## tetragonal PbO, sheet, layer number N = 1
LDA results
cleavage energy: 0.34 J/m2

## LiCuZr4S8 in I-4m2, Vac_S^× (next to 1 Li and 3 Zr), 28-atom host supercell
RPBE results
remark: doubtful: the average over energy may be far from the value at the Fermi level itself, and can even change the other way
density of states within about 0.4 eV of the Fermi level: 0.439 states/eV per atom

## KLaTe2 in R-3m
LAK results
energy of formation: -1.70 eV/atom

## Cd2MgMoO6 in I4/m, on the lattice of Sr2MgMoO6
HSE06@PBE results
calculated band gap: 2.71 eV

## Ca2(PO4)I in Pbcm
DD-RSH-CAM with spin-orbit coupling results
calculated band gap: 6.41 eV

## Be-doped AlSb (10^19.3 cm⁻³) grown at 900 °C with an anion share of 1
VASP (PBEsol with hybrid band edges) results
log10 of the holes per cm³: 19.28
log10 of the solubility per cm³: 19.62
supersaturation: -0.152 eV

## Ba3InS4Cl in I4/mcm
GGA-PBE results
density: 4.42 g/cm³
energy above competing phases: 12 meV/atom
cohesive energy: 4.21 eV/atom

## ZrBeGa in P-6m2
GGA-PBEsol results
energy of formation: -0.52 eV/atom

## MgTa2S6 in C2/m
r²SCAN results
density: 5.85 g/cm³
cohesive energy: 5.06 eV/atom

## V2MnCoB4 in Pmm2
r²SCAN results
shear modulus: 187 GPa
Young's modulus: 450 GPa

## Be4AlC3 in R-3m
r²SCAN results
energy of formation: -0.12 eV/atom

## Cu4In3Sn in Pmm2
r²SCAN results
energy of formation: 0.03 eV/atom

## Sc3Hf2ZrFeTe2 in Amm2
r²SCAN results
density of states within about 0.4 eV of the Fermi level: 0.780 states/eV per atom
spin polarisation near the Fermi level: -6.54 %

## Mg2Zr2S5 in P-3m1, wavelength: 633, thickness: 10
GGA-PBE results
least plasma energy over polarisations: 0.78 eV
reflectance at 633 nm: 19 %
plasmonic quality −ε1/ε2 at 633 nm: 0.00
lightness L*: 56
redness a*: 0.00
yellowness b*: -17

## PdAlGe in F-43m
r²SCAN results
mean ε2 of the transitions between bands from 800 to 2500 nm: 12.3
mean absorption of a small sphere in water from 700 to 1350 nm: 7.2 μm² per μm³
mean absorption of a small sphere in water from 400 to 700 nm: 17.0 μm² per μm³

## Ho3InAs4 in Pm-3m
r²SCAN results
density: 7.82 g/cm³
energy above competing phases: 127 meV/atom
states at Fermi level: 0.19 per eV per atom

## 2H-NbS2 in P63/mmc, at 8 GPa
GFN1-xTB (tight binding) results
remark: without LO-TO splitting
top optical phonon: 400 cm-1
measured: NbS2 (3-layer polytype, R3m) at ambient pressure: highest zone-centre phonon = 450 cm⁻¹ (Raman spectroscopy)

## BaPbSn in P3m1
r²SCAN results
density: 6.92 g/cm³
energy above competing phases: 7 meV/atom
cohesive energy: 3.37 eV/atom

## SrGaSn in P3m1
anisotropic Eliashberg theory in PBEsol results
superconducting temperature by anisotropic Eliashberg theory: 4.1 K

## CsPS4 in C2/m
time-dependent LDA results
main peak of electron energy loss by TDDFT: 20.5 eV

## PrOsC2 in Amm2
r²SCAN results
volume: 15.1 Å³/atom

## Hg6(PF6)Te4F3 in R3
r²SCAN results
calculated Kane energy of the transition across the least direct gap: 0.03 eV

## LaGa2 in P6/mmm
revPBE results
density of states within about 0.2 eV of the Fermi level: 0.543 states/eV per atom
mean Fermi velocity: 4.687 10⁵ m/s

## KLaHf2O6 in Pmm2
PBE0@PBE results
calculated band gap: 6.26 eV

## CeRe2B6 in Immm
r²SCAN results
net moment: 0.00 μB/atom

## ε-Ti2N in P42/mnm, [110] axis strained by +2.4%, remaining dimensions unchanged
r²SCAN results
density of states within about 0.2 eV of the Fermi level: 0.466 states/eV per atom
Drude plasma energy (mean over directions): 3.788 eV
resistivity times mean free path, ρλ (mean over directions): 13.24 10⁻¹⁶ Ω m²
energy relative to the unstrained cell: 8.611 meV/atom
uniaxial stress, positive in tension: 9.068 GPa

## AgCrZrS4 in Imma
r²SCAN results
volume: 20.6 Å³/atom

## PbTiGeO5 in C2/c
r²SCAN results
net moment: 0.00 μB/atom

## ScBe2C2 in I4/mmm
r²SCAN results
volume: 8.5 Å³/atom

## Cu2O in Pn-3m, at 16 GPa
GGA-PBEsol results
lowest optical phonon at the zone centre (negative if imaginary): 49.73 cm⁻¹

## ThSe2 in P21/m
rev-vdW-DF2 results
energy of formation: -1.75 eV/atom

## CaAlSiH in P3m1
r²SCAN results
largest coupling k² of a plate's longitudinal thickness vibration: 7.6 %
largest longitudinal piezoelectric strain coefficient d: 16.2 pC/N
largest longitudinal piezoelectric stress coefficient: 1.03 C/m²
largest transverse coefficient e31,f of a clamped film: 0.61 C/m²
largest longitudinal piezoelectric voltage coefficient g: 79.9 mV m/N
largest harvesting figure e31,f²/ε: 2.0 GPa